{"compound": "monoclinic BiYO3", "space_group": "C2/c, No. 15", "system": "germanium substitutional on bismuth (GeBi), 1 in 8", "method": "r²SCAN+rVV10", "computed largest eigenvalue gap in the neighborhood of the Fermi level [eV]": 1.311, "computed ε(lowest unoccupied) − ε(highest occupied) [eV]": 1.311, "observed": "BiYO3 (defective fluorite-type cubic, Fm-3m): smallest direct gap = 3.6 eV (film, spectroscopic ellipsometry and optical transmission)"}